Simulation summary

| Crystal | Space group | Case | Method | Result | expt. |
|---|---|---|---|---|---|
| Li2O | Fm-3m | +2.4% biaxial strain in (111), no Poisson relaxation | GW (G0W0@PBEsol) | calculated minimum vertical band gap 7.403 eV | - |
| SrSn2As2 | R-3m | - | r2SCAN with spin-orbit coupling | signed inversion gap at the r2SCAN level (positive if normal, negative if inverted) -0.10 eV | - |
| LaThBeSi3 | Imm2 | - | DFT-PBEsol | ω_log 23.1 meV; λ × mean-squared phonon energy 254 meV² | - |
| ZrHfC2 | P4/mmm | constrained to the ZrTaC2 lattice | SCAN | calculated bandgap 0.00 eV | - |
| Sr2HfSe4 | Pbam | - | r2SCAN+rVV10 | formation enthalpy -1.99 eV/atom | - |
| LuBi(PO4)2 | I-4m2 | - | r2SCAN+rVV10 | volumetric mass density 6.53 g/cm3; signed distance to the hull of all other phases (positive above) 37 meV/atom; cohesive energy 5.78 eV/atom | - |
| BePdS2 | P42/mmc | temperature: 300, bands: hse06, carriers: holes, doping: 19 | phonons at Γ and the response to a field (r2SCAN) | static dielectric constant used in AMSET 10.6; effective PO phonon energy ħω_PO 39 meV | - |
| LiZrNSe | Pmmn | - | DFT-HSE06 | calculated Eg^dir 2.20 eV | - |
| Li2SnSiS4 | I-42m | - | DFT-HSE06 | calculated bandgap 2.53 eV | - |
| hcp Mg | - | - | RPBE | cell volume per atom 23.5 Å³ per atom | volume 23.24 Å³/atom (diffraction) |
| KNi2Te2 | I4/mmm | - | DFT-r2SCAN | cell volume per atom 24.0 Å³ per atom | - |
| P4S3Se3 | Cm | - | PBE+D3(BJ) | DOS within ~0.4 eV of EF 0.118 states/eV per atom | - |